Calculated properties

Au₂CaSb₂ (P2₁/m, #11)
functional: r2SCAN+rVV10
states at the Fermi level: 0.17 per eV per atom

BMnO₄Pb (Pnma, #62)
functional: r2SCAN+U
vibrational free energy (50 K): 82 meV/atom
vibrational free energy (100 K): 80 meV/atom
vibrational free energy (200 K): 70 meV/atom
vibrational free energy (298 K): 53 meV/atom
vibrational free energy (600 K): -33 meV/atom
vibrational free energy (1000 K): -199 meV/atom

AgO₅RuTa (Imma, #74)
functional: r2SCAN meta-GGA
energy of formation: -1.72 eV per atom

CoSn₂Y₆ (Imm2, #44)
functional: r2SCAN meta-GGA
nearest neighbours (Y–Co): 2.72 Å
nearest neighbours (Y–Sn): 3.18 Å

Ag₂Ca₂Pd₁₅ (R3̄m, #166)
functional: r2SCAN meta-GGA
field gradient Vzz (Ca): 1.70 ×10²¹ V/m²
field gradient's asymmetry (Ca): 0.00
quadrupole coupling size (Ca): 1.68 MHz
highest NQR line (Ca): 0.360 MHz
field gradient Vzz (Ag): 5.58 ×10²¹ V/m²
field gradient's asymmetry (Ag): 0.00

IrPt₄ (I4/m, #87), +2% [110] uniaxial strain, lateral dimensions fixed
functional: MACE-MPA-0 (machine-learned potential)
energy relative to the unstrained cell: 6.413 meV/atom
uniaxial stress, positive in tension: 6.414 GPa

Cs2TlPCl6 (Fm-3m)
functional: r2SCAN+rVV10
mean electron mass: 0.36 electron masses

Tl4OBr2 (P21/m)
functional: r2SCAN+rVV10
mean Bader charge (Tl): 0.63 e
mean Bader charge (O): -1.17 e
mean Bader charge (Br): -0.68 e

Ag₂Zn (P3̄m1, #164), nonmagnetic calculation
functional: r2SCAN meta-GGA
density: 9.56 g/cm³
cohesive energy: 2.41 eV/atom
states at Fermi level: 0.236 per eV per atom

Cu₅Zn (Cmmm, #65)
functional: r2SCAN meta-GGA
interband ε2 (0.5 eV): 29
interband ε2 (0.75 eV): 7.5
interband ε2 (1 eV): 3.5
interband ε2 (1.25 eV): 2.2
interband ε2 (1.5 eV): 1.8
interband ε2 (2 eV): 3.4

CaRhSb (Pnma), compare: mixture
functional: LDA against the same mixture relaxed again
energy in LDA above the mixture of its competing phases: -2 meV per atom

CrCuO₂ (R3̄m, #166), (011̄5) slab, terminated by half a plane of Cu over CrO₂, from the bulk band edges
functional: r2SCAN+U
surface electron affinity: 2.71 eV

As₂CrLa (R3̄m, #166)
functional: r2SCAN meta-GGA
permittivity at 633 nm (ε1): 9.4
permittivity at 633 nm (ε2): 17

Al₅Mo (C2/c, #15), Fe dopant on an Al site (next to 9 Al and 3 Mo), site fraction 1/30
functional: r2SCAN meta-GGA
density of states within about 0.4 eV of the Fermi level: 0.224 states/eV per atom
spin polarisation near the Fermi level: -14.69 %
net spin moment of the cell: 2.876 μB
largest spin moment on one atom: 2.664 μB

BaIrSr₂ (Cmcm, #63)
functional: r2SCAN+rVV10
energy above hull: 42 meV/atom
cohesive energy: 3.57 eV/atom
density: 5.54 g/cm³
formation energy with spin-orbit coupling: -0.119 eV/atom

Ca3Ti2O7 (I4/mmm), electrons
functional: HSE06 + spin-orbit coupling
Seebeck coefficient at 600 K (doping 1e+18 per cm³): -595 μV/K
Seebeck coefficient at 600 K (doping 1e+19 per cm³): -397 μV/K
Seebeck coefficient at 600 K (doping 1e+20 per cm³): -206 μV/K
Seebeck coefficient at 600 K (doping 1e+21 per cm³): -51 μV/K

S₅TeW₂Zr (Cm, #8)
functional: HSE06+D3
mean distance from the Zr site to its 4 nearest neighbours: 2.501 Å

Ti9In2Ga (P4/mmm)
functional: r2SCAN meta-GGA
net moment: 1.12 μB per atom

S₆SnTiZr (P3m1, #156), -2% uniaxial strain parallel to [112̄0]
functional: HSE06+D3(BJ)
lowest optical phonon at the zone centre (negative if imaginary): 29.75 cm⁻¹

NiCl₂ (0001) (R3̄m) on a RbErO₂ (0001) (R3̄m) substrate
functional: r2SCAN+rVV10 with HSE06 band edges
remark: 4f levels left out
valence offset (film less substrate): -2.31 eV
conduction offset (film less substrate): -3.16 eV

Al₄FeSc (Pmma, #51)
functional: r2SCAN meta-GGA
remark: The state that began with all its spins parallel has moments of quite other sizes, and lies 18 meV per spin above this order in r2SCAN, which is far less than in the model. So its spins don't follow the model, and none of these values can be relied on
Neel temperature: 341 K
mean field temperature: 421 K
magnon bandwidth: 357 meV
fastest magnon speed: 130 km/s

RbSeTeU (R3m, #160)
functional: r2SCAN+rVV10
effective density of valence states at 300 K: 2.8e+20 per cm³
distance to the next valence band of its spin: 0.13 eV
distance to the valence top of the other spin: 1.76 eV

BiGd₃O₃ (C2/m, #12)
functional: r2SCAN meta-GGA
elastic constant (C44): 44.1 GPa
elastic constant (C55): 45.8 GPa
elastic constant (C66): 45.3 GPa
elastic constant (C15): 6.9 GPa
elastic constant (C25): 3.6 GPa
elastic constant (C35): -10.0 GPa

Ti₅W (P6̄2m, #189)
functional: r2SCAN meta-GGA
interband ε2 (0.5 eV): 76
interband ε2 (0.75 eV): 37
interband ε2 (1 eV): 40
interband ε2 (1.25 eV): 43
interband ε2 (1.5 eV): 38
interband ε2 (2 eV): 27

CoNiSc₂Zn₂ (Pmma, #51)
functional: r2SCAN meta-GGA
reflectance at 589 nm: 57.41 %
refractive index at 589 nm: 2.908
extinction coefficient at 589 nm: 3.470
refractive index at 193 nm: 1.384
extinction coefficient at 193 nm: 1.730

C₁₈H₂₆Cl₂N₂ (P1̄, #2)
functional: r2SCAN+rVV10
field gradient Vzz (N): 2.66 ×10²¹ V/m²
field gradient's asymmetry (N): 0.20
quadrupole coupling size (N): 1.31 MHz
highest NQR line (N): 1.05 MHz
field gradient Vzz (Cl): 3.64 ×10²¹ V/m²
field gradient's asymmetry (Cl): 0.51

C₁₄H₈ClCuN₅O₄ (Cc, #9)
functional: r2SCAN+rVV10
bulk over shear modulus: 3.52
longitudinal sound speed: 3.47 km/s
transverse sound speed: 1.58 km/s
mean sound speed: 1.78 km/s
Debye temperature: 240 K
minimum lattice thermal conductivity: 0.76 W/(m K)

γ-LiO₅V₂
functional: r2SCAN+U shifted to the HSE06 gap
theoretical onset above band gap: 0.00 eV
onset of direct absorption at 10 per μm: 2.23 eV
direct absorption at 589 nm: 0.00 per μm
efficiency of an ideal solar cell 0.5 μm thick by direct absorption: 15.5 %

CdHgS₃SeZn₂ (Pm, #6)
functional: DFT (PBEsol)
longitudinal speed of sound in a polycrystal: 4.106 km/s
transverse speed of sound in a polycrystal: 2.000 km/s
elastic Debye temperature: 236.3 K

Y2MoO6 (C2/c)
functional: r2SCAN meta-GGA
elastic constant (C11): 204 GPa
elastic constant (C12): 72.7 GPa
elastic constant (C13): 90.9 GPa
elastic constant (C22): 213 GPa
elastic constant (C23): 78.5 GPa
elastic constant (C33): 246 GPa

Cu₃GaNi (Cmcm, #63)
functional: r2SCAN meta-GGA
volume: 11.9 Å³ per atom

beta-CdP₂
functional: r2SCAN meta-GGA
remark: without LO-TO splitting
top optical phonon: 467 cm⁻¹
measured: highest zone-centre phonon 465.7 cm⁻¹ (single crystal, infrared reflectance)